{"compound": "BaHo2NiO5", "space_group": "No. 71", "method": "r²SCAN+U", "formation energy [eV per atom]": -3.17}
{"compound": "β-nickel oxalate", "measured": "formation enthalpy -855.1 kJ/mol (powder)", "method": "r²SCAN+U", "formation energy [eV per atom]": -1.30}
{"compound": "GaNiPdSc", "space_group": "No. 186", "method": "PBEsol", "formation energy [eV per atom]": -0.71}
{"compound": "BiO2PSr5", "space_group": "No. 8", "method": "LDA", "remark": "doubtful: it includes the strain energy of another functional's geometry", "formation energy [eV per atom]": -1.88}
{"compound": "Na2SnCl5F", "space_group": "Cm", "method": "SG4", "remark": "doubtful: it includes the strain energy of another functional's geometry", "formation energy [eV per atom]": -1.49}
{"compound": "PdRh5Ti3", "space_group": "No. 193", "method": "r2SCAN", "formation energy [eV per atom]": -0.72}
{"compound": "Hf2SnTe6", "space_group": "No. 12", "method": "r²SCAN+D3(BJ)", "formation energy [eV per atom]": -0.68}
{"compound": "HgPb3S2Te2", "space_group": "No. 156", "method": "PBEsol", "formation energy [eV per atom]": -0.23}
{"compound": "C11H7ClFN3O", "space_group": "No. 2", "method": "r²SCAN+rVV10", "formation energy [eV per atom]": -0.14}
{"compound": "NaRbTe", "space_group": "No. 129", "method": "PBEsol", "formation energy [eV per atom]": -0.99}
{"compound": "Fe8Mo3W", "space_group": "No. 156", "method": "r2SCAN", "formation energy [eV per atom]": 0.14}
{"compound": "A15 AlMo3", "method": "revPBE+D3", "formation energy [eV per atom]": -0.26}
{"compound": "Ti3NbGaGe7", "space_group": "C2", "method": "r2SCAN", "formation energy [eV per atom]": -0.38}
{"compound": "Cs3Cu2I5", "space_group": "No. 62", "method": "SCAN", "formation energy [eV per atom]": -1.13}
{"compound": "cubic perovskite barium iridate", "method": "PBE", "formation energy [eV per atom]": -1.48}
{"compound": "CuMoO8TeV", "space_group": "No. 14", "method": "r2SCAN", "formation energy [eV per atom]": -1.71}